Simulation summary

crystal; space group; case; functional; result; measured
C24H12F8I2N6O2; P-1, No. 2; -; r²SCAN+rVV10; "abs(CQ) for I 2217 MHz; highest pure quadrupole resonance frequency of iodine 663 MHz"; -
CaAg3Zn2; Cmcm, No. 63; -; r²SCAN; "L* 89; color coordinate a* -2; b* coordinate in CIELAB colour space 3; metric chroma C*ab 3"; -
TlLu2F7; Cmmm, No. 65; -; r²SCAN; "theoretical smallest direct band-gap energy Eg,dir 5.77 eV; theoretical Eg^SOC 5.08 eV"; -
LiCo5Al6; Cmmm, No. 65; -; r²SCAN; "width of the energy range where the principal components of Re ε differ in sign 0.00 eV; interband ε2 averaged over 800–2500 nm 25"; -
4H-SnS2; -; at 6 GPa; r²SCAN+D3(BJ); "softest optical mode frequency at q = 0 (negative if unstable) 47.65 cm^-1; isotropic average of the lattice thermal conductivity tensor at 300 K 14.54 W m⁻¹ K⁻¹; lattice thermal conductivity perpendicular to the c axis at 300 K 18.57 W m⁻¹ K⁻¹; κL along the c axis at 300 K 6.468 W m⁻¹ K⁻¹; κl,avg (300 K, no isotope scattering) 15.19 W m⁻¹ K⁻¹"; SnS2 (P-3m1): thermal conductivity 3.45 W/(m K) (nanostructure, 16 nm, in the basal plane, 295 K, microfabricated thermoelectric measurement platform)
orthorhombic NiGe; Pnma; +2% biaxial strain in the (001) plane, other dimensions held; r²SCAN; "average nearest-neighbor distance 2.346 Å; minimum distance from Ni to its nearest neighbors 2.346 Å; first-shell Ni bond distance (max.) 2.845 Å"; -
NaSc3(H2PO3)6(HPO3)2; P-1, No. 2; -; r²SCAN; mh* along [101] 12 mₑ; -
Hf3NbC4(01-18) surface; R-3m, No. 166; terminated by Hf3NbC4 over Hf3NbC4; r²SCAN; direction-averaged surface stress (tensile positive) 3.1 N/m; -